Calculated properties

| crystal | space group | theory | E_form [eV per atom] | experimental value |
|---|---|---|---|---|
| BaFe(BO3)2 | P-1 | r2SCAN+U | -2.43 | - |
| Ca2AuGaSe4 | I-42m, tetragonal | r2SCAN | -1.15 | - |
| lithium perchlorate (LiClO4) | Pnma, orthorhombic | r2SCAN | -0.65 | formation enthalpy -0.6569 eV/atom (powder, 298.15 K, solution calorimetry) |
| NbPt4 | I4/m, tetragonal | r2SCAN | -0.56 | - |
| MgAu2SnTe4 | I-4, tetragonal | SevenNet-l3i5 (machine-learned potential) | -0.30 | - |
| Ca2Pd9Bi | P4/mmm, tetragonal | r2SCAN | -0.43 | - |
| RbEuPO4 | Pnma, orthorhombic | r2SCAN | -2.83 | - |
| ZrCoSi | Pnma | r2SCAN | -0.81 | - |